* ordered Hf0.5Zr1.5Ag in P4mm: DFT (r2SCAN) main component Vzz of the EFG tensor at Hf 5.04 ×10²¹ V/m², EFG asymmetry parameter η at the Hf site 0.00, absolute value of the nuclear quadrupole coupling constant of hafnium 410 MHz, highest Hf NQR frequency 88.0 MHz
* La2Au6Al3 in R-3c: DFT (r2SCAN) C11 160 GPa, C12 86.8 GPa, C13 90.6 GPa, C33 155 GPa, C44 35.4 GPa, C14 -6.7 GPa
* CaSc2Au3 in P4/mmm: hybrid DFT (HSE06) enthalpy of formation -0.8 eV atom⁻¹
* Ho2Mn2O7 pyrochlore (211) surface, on: anion: r²SCAN+U H adsorption energy at an anion site -2.58 eV
* Nb2FeB2 in P4/mbm: DFT (r2SCAN) crystallographic density Dx 7.65 g/cm^3, E_compound − E_competing phases 19 meV/atom, E_coh per atom 6.64 eV atom⁻¹, density of states at the Fermi energy 0.32 per eV per atom
* Ba2HgAsP in Cmc21: r²SCAN+rVV10 splitting of the top two valence bands 0.14 eV
* Ti4NbV3Si4 in I-42m: DFT (r2SCAN) (remark: without LO-TO splitting) top zone-centre optical mode 409 cm-1
* MgZnScAlS5 in Pm: hybrid DFT (HSE06) theoretical energy gap 2.6 eV
* AlxGa1−xAs (x = 0.4375)/AlxGa1−xAs (x = 0.625) interface on GaAs(001): HSE06 + SOC barrier height for electrons going from Al0.4375Ga0.5625As to Al0.625Ga0.375As -0.071 eV, barrier height for holes going from Al0.4375Ga0.5625As to Al0.625Ga0.375As 0.110 eV, theoretical band gap of Al0.4375Ga0.5625As 1.916 eV, theoretical band gap of Al0.625Ga0.375As 1.955 eV
* Ca3As2P in P-62m, p-type conduction: r²SCAN + SOC (remark: The undoped crystal's own electrons and holes change the coefficient by 10 μV/K or more up to 10¹⁹ per cm³ at 300 K, up to 10²⁰ at 600 K and up to 10²⁰ at 900 K, and the second set's often at heavier doping and lower temperature too. Those values, of which some even have their sign reversed, hang on the gap, and on giving electrons and holes the same relaxation time. r2SCAN usually makes a gap too narrow. HSE06 gives these bands a gap of 0.37 eV) peak τ-scaled power factor σS²/τ at 300 K under the constraint abs(S) ≥ 100 μV K⁻¹ 3.4 ×10¹⁰ W/(m K² s), peak τ-scaled power factor σS²/τ at 600 K under the constraint abs(S) ≥ 100 μV K⁻¹ 13 ×10¹⁰ W/(m K² s)
* Ag2MgCl2Br2 in Cmmm: DFT (PBEsol) theoretical min. direct gap 0.965 eV
* BaPd(SO4)2 in C2/m, chlorine incorporated on the oxygen sublattice (Cl(O)), 4i Wyckoff site with reduced coordinates (0.36, 0, 0.03): r²SCAN with HSE06 band edges no. of unpaired electrons for defect charge +1 0.00, no. of unpaired electrons for defect charge 0 1, no. of unpaired electrons for defect charge -1 0.00
* SiP in P-3c1: r²SCAN+rVV10 average volume per atom 21 A^3/atom [measured: SiP (Cmc21): volume = 20.64 Å³/atom (293 K, diffraction)]
* Cu3VSe4 in P-43m: DFT (r2SCAN) average energy of the polar longitudinal-optic modes 24 meV
* CaMn2SnO6 in R3: r²SCAN+U rms displacement of O along c at 298 K 0.083 Å, root mean square atomic displacement (O, ⊥ c, 298 K) 0.077 Å
* WAl in Fd-3m: SevenNet-0 (machine-learned potential) wavenumber of the lowest-lying optical phonon at the Brillouin zone centre (negative if imaginary) 113.2 cm-1
* NiAlSb in P4/nmm: r²SCAN+rVV10 enthalpy of formation -0.2 eV atom⁻¹
* BaAgBiSe3 in P21/m: r²SCAN+rVV10 cV(298 K) 0.212 J/g·K
* ZrNi2Si2 (103) surface in I4/mmm, outermost layer Ni, subsurface Si: DFT (r2SCAN) surface formation energy 1.8 J/m2
* NaYSn2Br8 in P2/m: r²SCAN+rVV10 main component Vzz of the EFG tensor at Sn -3.32 ×10²¹ V/m², EFG asymmetry parameter η at the Sn site 0.91
* V2Mo (110) surface in I4/mmm, 12.8 Å thin film: hybrid DFT (HSE06) DOS within ~0.2 eV of EF 0.869 states/eV per atom
* Sr3Hf2VO9 in C2/m: r²SCAN+U me* (9° from [101]) 0.81 mₑ, me* along b 1.8 mₑ, effective mass mn* for electrons 26° away from the c axis 1.8 mₑ
* As in P-3m1: DFT (PBEsol) DOS within ~0.2 eV of EF 0.151 states/eV per atom, avg. Fermi velocity vF 5.819 10⁵ m/s
* Ba2Zn2As2O in P63/mmc: DFT (r2SCAN) centre of the most intense infrared absorption band 390 cm-1, absolute infrared intensity of the most intense band 1160 km/mol, total integrated IR intensity 3667 km/mol, highest polar LO phonon frequency 457 cm-1
* V2Ga3Al4 in C2/m: DFT (r2SCAN) (remark: metallic, and in good metals electrons carry most of the heat) bulk-to-shear modulus ratio 1.92, longitudinal wave speed cL 6.23 km/s, vt 3.45 km/s, Debye-averaged speed of sound 3.85 km/s, characteristic Debye temperature Θ 468 K, minimum lattice thermal conductivity κ_min 1.2 W/(m·K)
* BaZrSb2O6 (10-12) surface in P-3m1: DFT (r2SCAN) surface formation energy 0.3 J/m2
* CaVSi2O6 in C2/c: r²SCAN+U shifted to the HSE06 gap E_onset (direct absorption, α = 1/μm) 4.64 eV, theoretical absorption onset relative to the band gap 1.29 eV, E_onset (direct absorption, α = 10/μm) 5.06 eV, α_dir(589 nm) 0.00 per μm, ideal PCE at 0.5 μm absorber thickness (direct transitions only) 0.1 %
* In2AlF9 in P321: DFT (r2SCAN) mean atoms-in-molecules (AIM) basin volume for In 11.0 Å³, mean atoms-in-molecules (AIM) basin volume for Al 3.0 Å³, mean atoms-in-molecules (AIM) basin volume for F 15.9 Å³
* laffittite (AgHgAsS3): DFT (r2SCAN) C11 69.1 GPa, C12 28.2 GPa, C13 22.8 GPa, C22 70.8 GPa, C23 26.7 GPa, C33 45.8 GPa
* BaZn3ScGaO7 in P63mc: DFT (r2SCAN) mh (∥ ab) 2.2 mₑ, hole effective mass along the c axis 37 mₑ
* Zn2SnSe4 in I-4, Sn on Zn's site, site 2c at 0 0.5 0.25: hybrid DFT (HSE06) (remark: further charges may be stable) (+/2+) thermodynamic transition level above the valence band edge 1.21 eV, (+/2+) thermodynamic transition level below the conduction band edge 0.56 eV, (0/+) thermodynamic transition level above the valence band edge 1.30 eV, (0/+) thermodynamic transition level below the conduction band edge 0.47 eV
* EuZnIn in Imm2, +1.6% biaxial strain in the (001) plane: hybrid DFT (HSE06) DOS within ~0.2 eV of EF 0.311 states/eV per atom, spin polarization around the Fermi energy 32.09 %, largest local magnetic moment (spin contribution) 7.045 μB, E_strain 3.503 meV/atom, mean in-plane normal stress in the tension-positive convention 1.252 GPa